DFT results

r2SCAN+D4 run on spinel cadmium indate, +0.5% uniaxial strain parallel to [001] finished: energy relative to the unstrained cell = 0.092 meV/atom, uniaxial stress, positive in tension = 0.428 GPa
HSE06 hybrid DFT run on AgBiW2O8 (I-4), (112) surface, ending in O over 2 O, from the bulk band edges finished: surface electron affinity = 3.98 eV
r2SCAN+rVV10 run on rhombohedral MoS2 (0001)/CuBSe2 (101) interface finished: work of separation = 0.42 J/m², shortest distance across = 2.25 Å, interface dipole = -0.05 eV
r2SCAN+rVV10 run on monoclinic C2H2N10Rb2 (P21/c) finished: energy above hull = 183 meV/atom, cohesive energy = 4.45 eV/atom, density = 2.77 g/cm³
HSE06 hybrid DFT run on monoclinic ordered Bi2Te2.5S0.5 (Cm) (remark: without spin-orbit coupling) finished: computed band gap = 0.86 eV
r2SCAN meta-GGA run on PuTa2Ru3 (P4/mmm) finished: energy of formation = -0.40 eV per atom
r2SCAN+SOC run on fluorite-type lead(II) fluoride, hole carriers finished: Seebeck coefficient at 600 K (doping 1e+18 per cm³) = 916 μV/K, Seebeck coefficient at 600 K (doping 1e+19 per cm³) = 717 μV/K, Seebeck coefficient at 600 K (doping 1e+20 per cm³) = 519 μV/K, Seebeck coefficient at 600 K (doping 1e+21 per cm³) = 319 μV/K
DFT (PBEsol) run on SrCaO2 (P-3m1) finished: energy relative to the P-3m1 order with 25% unlike pairs = 0.673 meV/atom
r2SCAN with HSE06's shift run on amorphous tantalum lanthanum titanium oxide (La/(Ta+La+Ti) = 0.25, Ti/(Ta+La+Ti) = 0.2) (remark: a learned potential made the glass) finished: computed Tauc gap = 4.479 eV, refractive index at 633 nm = 2.124
r2SCAN meta-GGA run on hexagonal CdS (cadmium sulphide) (P63mc) finished: rms displacement along one axis (S, 0 K) = 5.4 pm, rms displacement along one axis (S, 300 K) = 12.5 pm, rms displacement along one axis (Cd, 0 K) = 4.7 pm, rms displacement along one axis (Cd, 300 K) = 14.0 pm
r2SCAN meta-GGA run on MgCu4Sn (F-43m), (100) surface, ending in 2 Cu over Sn finished: work function = 4.36 eV
r2SCAN shifted to the HSE06 gap run on monoclinic KFeScS3 (P21/m) finished: computed onset above band gap = 0.01 eV, onset of direct absorption at 10 per μm = 1.73 eV, direct absorption at 589 nm = 8.4 per μm, efficiency of an ideal solar cell 0.5 μm thick by direct absorption = 27.3 %
GAM run on 2H delafossite silver aluminate, (11-20) plane strained biaxially by +0.75% finished: lowest optical phonon at the zone centre (negative if imaginary) = 47.68 cm⁻¹, mean electronic relative permittivity = 5.360, long-wavelength refractive index (mean over directions) = 2.315
r2SCAN+rVV10 with HSE06 band edges run on P-4m2 HgCdTe2(100) [zincblende (110)] on I-4 BAsO4(100) finished: valence offset (film less substrate) = 6.26 eV, conduction offset (film less substrate) = -0.0516 eV
r2SCAN meta-GGA run on ZnWO4 (zinc tungstate), slab model of the (001) surface, t_film ≈ 8 Å, surface ∥ parent {101}_tet, S replacing the outermost O finished: computed band gap = 1.37 eV
r2SCAN meta-GGA run on alpha-ThSi2-type lanthanum disilicide finished: net moment = 0.00 μB per atom
r2SCAN meta-GGA run on orthorhombic La2Rh2Ga (Cmce) finished: phonon energy below which half of the resistivity at 77 K lies = 6.6 meV
r2SCAN meta-GGA run on orthorhombic Sr6Co(CN2)2N3 (P21212) finished: net moment = 0.00 μB per atom
HSE06 hybrid DFT run on monoclinic MoZn (P21/m) finished: density of states within about 0.2 eV of the Fermi level = 0.320 states/eV per atom, mean Fermi velocity = 4.894 10⁵ m/s
r2SCAN meta-GGA run on cubic TaPt3 (Pm-3m) finished: elastic constant C44 = 68.63 GPa, Poisson's ratio (Hill average) = 0.383, longitudinal speed of sound in a polycrystal = 4.332 km/s, transverse speed of sound in a polycrystal = 1.889 km/s, elastic Debye temperature = 253.7 K
r2SCAN meta-GGA run on ordered Hf0.5Zr0.5O2(211) slab (P4/nbm), terminated by O (out of HfZrO2) over half a plane of O, half a plane of O, HfZrO (out of HfZrO2) and HfZrO2 finished: filled surface states above valence top = 1.18 eV, tensile surface stress averaged over directions = 4.7 N/m
r2SCAN meta-GGA run on MgHf4InC2 (P-6m2) finished: field gradient Vzz (Mg) = -2.72 ×10²¹ V/m², field gradient's asymmetry (Mg) = 0.00, quadrupole coupling size (Mg) = 13.1 MHz, highest NQR line (Mg) = 3.92 MHz, field gradient Vzz (In) = -26.2 ×10²¹ V/m², field gradient's asymmetry (In) = 0.00
r2SCAN+rVV10 run on monoclinic RbHg2F8 (C2/m) finished: computed band gap with spin-orbit coupling = 0.00 eV
r2SCAN+rVV10 shifted to the HSE06 gap run on LiRuCl6 (C2/m) finished: computed onset above band gap = 0.08 eV, onset of direct absorption at 10 per μm = 1.94 eV, direct absorption at 589 nm = 36 per μm, efficiency of an ideal solar cell 0.5 μm thick by direct absorption = 27.5 %
r2SCAN shifted to the HSE06 gap+SOC run on rhombohedral Rb3K3PbBr8 (R-3m) finished: onset of direct absorption at 1 per μm = 4.20 eV, computed onset above band gap = 0.12 eV, onset of direct absorption at 10 per μm = 4.20 eV, direct absorption at 589 nm = 0.00 per μm, efficiency of an ideal solar cell 0.5 μm thick by direct absorption = 0.0 %
r2SCAN meta-GGA run on tetragonal CoRu2Al3 (P4/mmm) finished: mean Bader basin volume (Co) = 17.5 Å³, mean Bader basin volume (Ru) = 21.7 Å³, mean Bader basin volume (Al) = 5.1 Å³
HISS run on hexagonal ordered Ta0.5Nb0.5S2 (P-6m2), superlattice, 1/1 stacking finished: computed band gap = 0.00 eV
r2SCAN meta-GGA run on tetragonal CaNiIrGa2 (I-4m2) finished: states at the Fermi level = 0.42 per eV per atom
r2SCAN+rVV10 shifted to the HSE06 gap run on monoclinic Tl2HgNpBr8 (P2/m) finished: computed onset above band gap = 0.34 eV, onset of direct absorption at 10 per μm = 3.96 eV, direct absorption at 589 nm = 0.00 per μm, efficiency of an ideal solar cell 0.5 μm thick by direct absorption = 8.8 %
r2SCAN meta-GGA run on orthorhombic Ca2RhIr4B4 (Fmmm) finished: mean interband ε2 from 800 to 2500 nm = 19
DFT-LDA run on CdI2-type titanium ditelluride, +4.5% shear deformation between [1-100] and [11-20] finished: computed band gap = 0.00 eV [experimental value: unstrained TiTe2 (P-3m1): band gap 0 eV (metallic, no gap)]
r2SCAN meta-GGA run on tetragonal NdTeF (P4/nmm) finished: mean on site force constant (Nd) = 118 N/m, mean on site force constant (Te) = 102 N/m, mean on site force constant (F) = 58 N/m